First-principles data

| crystal | symmetry | system | theory | remark | net spin moment [Bohr magnetons per atom] | experiment |
|---|---|---|---|---|---|---|
| NpCo2Ge2 | I4/mmm, no. 139 | - | HISS | doubtful: the cells may be in different spin or electronic states, so their differences needn't come from the stated change | 0.64 | - |
| VFeCoGa | P4_2/mmc, no. 131 | - | DFT-r2SCAN | - | 0.25 | - |
| NaNiHP2O7 | P-1, no. 2 | - | r2SCAN+U | - | 0.00 | - |
| Y2VCu3 | R-3m, no. 166 | on the lattice of Y2VIr3 | DFT-HSE06 | - | 0.66 | - |
| CoZn13 | C2/m | - | DFT-r2SCAN | - | 0.00 | - |
| Zr2Fe | I4/mmm, no. 139 | - | DFT (LDA) | - | 0.11 | - |
| USTe | P4/nmm, no. 129 | - | AM05+U | - | 0.67 | USTe (Pnma): saturation moment per atom 0.5167 μB (magnetisation) |
| KPb2CeSe4 | P2/m, no. 10 | - | r2SCAN+rVV10 | - | 0.00 | - |
| BaCo2NbN3 | P2_1/c, no. 14 | - | DFT-r2SCAN | - | 0.00 | - |
| Y2InAl2 | Cmmm | - | DFT-r2SCAN | - | 0.00 | - |
| Ti2Ga | P6_3/mmc, no. 194 | - | DFT-r2SCAN | - | 0.25 | - |
| MgHgCd2Se4 | I-42m, no. 121 | - | r2SCAN+rVV10 | - | 0.00 | - |
| V2Ir3Pt3 | Pm | - | DFT-r2SCAN | - | 0.08 | - |
| Y2Mn3FeSi4 | P-4m2, no. 115 | +1.5% shear strain between [001] and [110] | DFT-PBEsol | - | 0.60 | - |
| Y3InTe2 | Immm | - | DFT-r2SCAN | - | 0.00 | - |
| Lu2Ni17 | P63/mmc | - | DFT-r2SCAN | - | 0.47 | saturation moment per atom 0.263 μB (possible nickel contamination, not corrected) |